Computed values

Formula, Space group, System, expt., Theory, Remark, Result
Cs2Ag2TiS4, P42/mcm, -, "volume 27.35 Å³/atom (153 K, diffraction)", r2SCAN+rVV10, -, average volume per atom 27 A^3/atom
Rb3Sc2Cl9, R-3c, "(01-12) surface plane, terminated by a half layer of Cl over Rb, from the bulk band edges", -, r2SCAN+rVV10, -, conduction band minimum below the vacuum level 3.4 eV
LaPd, Cmcm, "(010) surface, ending in La over Pd", -, r2SCAN meta-GGA, -, scalar surface stress ½ Tr f (positive if tensile) 1.5 N/m
melt-quenched amorphous 45.4HfO2-33.5TiO2-8.1Al2O3-13ZrO2 (mol%), -, -, -, r2SCAN+rVV10, a learned potential made the glass, mass density 6.50 g/cm3
KLi2As, Pmmn, -, -, r2SCAN shifted to the HSE06 gap, -, "refractive index along the a axis at 589 nm 2.58; refractive index nb at 589 nm 2.81; n (E ∥ c, λ = 589 nm) 2.89"
SrHOBr, P6_3mc, -, -, SevenNet-l3i5 (machine-learned potential), -, lowest zone-center optical phonon frequency (negative if imaginary) 37.31 cm^-1
La3NiAlS7, P6_3, -, -, r2SCAN meta-GGA, -, E_above_hull 0.0 meV per atom; atomisation energy per atom 5.35 eV per atom; ρ 4.42 g/cm3
ScBiSe3, P2_1/m, -, -, DFT (PBEsol), -, average volume per atom 27 A^3/atom
ordered LaAs0.5Sb0.375P0.125, I4/mmm, "ε_[001] = +4.5%, uniaxial", -, PBE0, -, theoretical Eg (direct) 0.372 eV
LiCe2MnS5, Cmc2_1, -, -, r2SCAN meta-GGA, -, formation energy per atom -1.9 eV per atom
In3AsTe3, Cm, at 600 K, -, r2SCAN+rVV10, -, "a-axis κph within one 100 nm crystallite 0.65 W/m-K; single-grain lattice thermal conductivity κl (b axis, 100 nm grain) 1.2 W/m-K; grain-interior phonon thermal conductivity parallel to c at 100 nm grain size 0.67 W/m-K"
BPAs (10.8% As), F-43m, substitutionally disordered alloy, -, HSE06 hybrid DFT, -, theoretical band gap including spin-orbit coupling 1.92 eV; theoretical band gap bowing parameter 0.10 eV
AlSi3C3N, P3m1, "temperature: 300, grain: 20", -, Boltzmann equation in r2SCAN, -, "orientation-averaged phonon thermal conductivity at 300 K from r²SCAN Boltzmann transport calculations 306.50 W/m-K; minimum over directions of the lattice thermal conductivity κl at 300 K from r2SCAN Boltzmann transport 226.19 W/m-K; max/min LTC anisotropy at 300 K (DFT-r2SCAN + BTE) 1.53; r2SCAN Boltzmann-equation mean phonon linewidth relative to frequency at 300 K 0.15 %; off-diagonal fraction κOD/κL at 300 K (BTE, r2SCAN) 0.04 %; r2SCAN orientationally averaged lattice thermal conductivity κ_lat for 20 nm grains at 300 K 28.6 W/m-K"
BaPd4Au8, I4/mmm, -, -, r2SCAN meta-GGA, -, EFG Vzz (Ba) 1.57 ×10²¹ V/m²; Ba-site field-gradient asymmetry parameter 0.00; absolute value of the nuclear quadrupole coupling constant of barium 8.93 MHz; highest ν_NQR(Ba) 4.47 MHz; EFG Vzz (Pd) -5.46 ×10²¹ V/m²; Pd-site field-gradient asymmetry parameter 0.71
C3H5NO3, P2_1/c, -, -, r2SCAN+rVV10, -, shear elastic modulus 11.4 GPa; Young's modulus E 28.9 GPa; Poisson ratio (ν) 0.26; ρ 1.69 g/cm3; bulk modulus −V(∂P/∂V) 17.2 GPa; universal elastic anisotropy index 5.2
PdTiO4, Cmmm, at 300 kelvin, -, r2SCAN meta-GGA, -, median mean free path Λ of thermal energy carriers 28 nm; median velocity of the phonons responsible for heat conduction 4.1 km/s; κ-weighted median phonon relaxation time 6.1 ps
MgGa2SiAs4, I-42m, -, -, r2SCAN meta-GGA, -, E_above_hull 14 meV per atom; atomisation energy per atom 3.37 eV per atom; ρ 4.42 g/cm3
NiAg3O6, Cmmm, -, -, PBEsol+DMFT, -, maximum PM-phase persistent d-shell moment 1.145 Bohr magnetons; instantaneous d-shell moment (maximum over sites) 1.460 Bohr magnetons
FrOs2O6, Fd-3m, -, -, r2SCAN meta-GGA, -, average Bader volume of Fr 36.4 Å^3; average Bader volume of Os 10.2 Å^3; average Bader volume of O 12.5 Å^3
SnGe3Se3Te, Amm2, -1% biaxial strain in the (100) plane, -, HSE06 hybrid DFT, -, theoretical Eg (direct) 0.491 eV; median optical transition energy E_med 2.179 eV; energy relative to the unstrained structure 1.669 meV per atom; mean biaxial stress (tension positive) -0.996 GPa
Y3NiPt2, P2_1/m, -, -, r2SCAN meta-GGA, -, "ε″ (interband, 3 eV) 11; ε″ (interband, 5 eV) 7.1"
ZrSe2/PtSe2 heterobilayer, -, -, -, r2SCAN+rVV10 with HSE06 band edges, this method failed a lab check: barrier for holes, ΔEv (PtSe2 relative to ZrSe2) 0.0894 eV
Nb2VN3, Cm, "uniaxially strained by +2.4% along [100], zero transverse strain", -, MACE-MPA-0 (machine-learned potential), -, energy relative to the unstrained structure 7.767 meV per atom; uniaxial stress σ (positive in tension) 9.931 GPa
AuTaO4, C2/c, -, -, HSE06 hybrid DFT, -, theoretical Eg 2.5 eV